Computed values

A phosphorus atom occupying a carbon lattice site (P_C) (site 1 of 2) in NiZr₄C₃ (No. 194) (1 in 18) was studied in r2SCAN, where its lattice constant a equals 3.365 Å, its lattice constant c equals 23.53 Å, its mean distance from the doped site to its 6 nearest neighbours equals 2.490 Å and its change in volume per atom equals 1.595 %.

When Cu3SbSe3 (Pnma) is measured, a = 7.981, b = 10.604, c = 6.834 Å (powder, X-ray diffraction, on the paper's own axes). Cu₃SbSe₃ (No. 62) was studied in B3LYP, where its lattice constant a equals 8.163 Å, its lattice constant b equals 10.780 Å and its lattice constant c equals 7.359 Å.

Within r2SCAN+D3(BJ), PtSn₃S₆Se₂ (No. 156) (-1.2% uniaxial strain along [11-20]) is found to have a lattice constant a of 3.666 Å, a lattice constant c of 23.61 Å, a density of 5.488 g/cm³, a mean distance to the nearest neighbour of 2.540 Å, a shortest distance from Sn to its first shell of neighbours of 2.558 Å and a longest distance from Sn to its first shell of neighbours of 2.667 Å.

Within r2SCAN, Zn₃Au₂Sc₂ (No. 12) (+1.2% biaxial strain in the (100) plane) is found to have a lattice constant a of 9.361 Å, a lattice constant b of 4.395 Å, a lattice constant c of 6.453 Å, a density of 9.080 g/cm³, a mean distance to the nearest neighbour of 2.635 Å and a shortest distance from Zn to its first shell of neighbours of 2.458 Å.

Within HSE06, In2AlP2As (P3m1) (+0.8% biaxial strain in the (0001) plane) is found to have a lattice constant a of 4.145 Å, a lattice constant c of 20.15 Å, a density of 4.361 g/cm³, a mean distance to the nearest neighbour of 2.492 Å, a shortest distance from P to its first shell of neighbours of 2.359 Å and a longest distance from P to its first shell of neighbours of 2.566 Å.

GaIn₅As₂Sb₄ (No. 5) (+1.5% biaxial strain in the (001) plane) was studied in r2SCAN, where its lattice constant a equals 14.41 Å, its lattice constant b equals 6.422 Å, its lattice constant c equals 8.893 Å, its density equals 5.481 g/cm³, its mean distance to the nearest neighbour equals 2.673 Å and its shortest distance from As to its first shell of neighbours equals 2.542 Å.

Mg6Pd2AlGa (Pmm2) (+0.5% uniaxial strain along [010]) was studied in r2SCAN, where its lattice constant a equals 4.508 Å, its lattice constant b equals 7.956 Å, its lattice constant c equals 5.323 Å, its density equals 3.961 g/cm³, its mean distance to the nearest neighbour equals 2.603 Å and its shortest distance from Ga to its first shell of neighbours equals 2.498 Å.

Within r2SCAN, AgNi₄La₂Ge₃ (No. 21) is found to have a lattice constant a of 5.981 Å, a lattice constant b of 6.003 Å and a lattice constant c of 9.719 Å.